compound & symmetry & system & experiment & theory & remark & result \\
\hline
Ca2Pd2Si & Fdd2 & - & - & DFT-r2SCAN & - & principal EFG component V_zz at the Ca site -2.98 ×10²¹ V/m²; Ca quadrupolar asymmetry parameter η_Q 0.85; magnitude of e²qQ/h at the Ca site 2.94 MHz; Ca NQR frequency ν_NQR (highest line) 0.581 MHz; principal EFG component V_zz at the Pd site -13.2 ×10²¹ V/m²; Pd quadrupolar asymmetry parameter η_Q 0.83 \\
C18H10N4O4Zn & P-1 & - & - & r2SCAN+rVV10 & - & layer height h from lowest to highest nucleus 19.56 angstrom; centre-to-centre layer separation in the crystal 13.45 angstrom; shortest interlayer contact 1.98 angstrom \\
lithium peroxide (LiO) & P-6m2 & - & LiO (P63/mmc): optical gap 3.0 eV (powder, 295 K, UV/Vis diffuse reflectance) & r2SCAN0 & - & theoretical minimum direct energy gap 5.840 eV \\
La2GeI2 & R-3m & - & - & r2SCAN+rVV10 & - & average Bader volume per La atom 24.2 Å3; average Bader volume per Ge atom 38.3 Å3; average Bader volume per I atom 50.0 Å3 \\
BaAg2GeSeS3 (1 -1 1) surface & P1 & terminated by 2 S over BaAg2Ge, from the bulk band edges & - & r2SCAN+rVV10 & - & surface ionization potential (IP) 4.83 eV \\
MgCu2SiSSe3 & Cm & - & - & SCAN+rVV10 & doubtful: it includes the strain energy of another functional's geometry & E_f -0.66 eV per atom \\
Zr2Ti3Si4 & P21/c & - & - & DFT-r2SCAN & - & real permittivity ε′ at 633 nm 5.2; dielectric loss factor ε″ at 633 nm wavelength 19 \\
lithium ruthenate (Li2RuO3) & Immm & - & - & DFT-r2SCAN & - & average volume per atom 8.7 Å^3/atom \\
Li8PbO6 & R-3 & F on O's site & - & r2SCAN with HSE06 band edges & - & zero-phonon transition energy for hole capture by the q = 0 defect 3.21 eV; mean phonon energy of the q → q + 1 hole-capture transition with q = 0 63 meV \\
MgPd5 & Cmmm & - & - & r2SCAN+SOC & - & E_f -0.34 eV per atom \\
Ba3YMo2O9 & Cm & - & - & DFT-HSE06 & - & theoretical E_g (direct) 1.60 eV \\
3C-silicon carbide & F-43m & defect pair of P at the Si position and the Si vacancy (P_Si–V_Si) & - & DFT-HSE06 & P_Si–v_Si(+1) can rearrange into a lower defect; P_Si–v_Si can rearrange into a lower defect & (+/0) charge transition level above the VBM 0.89 eV; (+/0) charge transition level below the CBM 1.34 eV \\